crystal & symmetry & theory & band gap by QSGW with the vertex [eV] & least direct gap by QSGW with the vertex [eV] & measured \\
\hline
Hf3GeO8 & I-42m & QSGW with the vertex & 7.93 & 8.10 & - \\
ZrGeTe4 & Cmc21 & QSGW with the vertex & 0.82 & 0.95 & band gap = 0.5 eV (photoresponse onset) \\
orthorhombic SnCa2 & - & QSGW with the vertex & 0.40 & 0.40 & band gap = 0.9 eV (298 K, from conductivity slope or optical absorption edge, not stated which), band gap = 0.9 eV (298 K) \\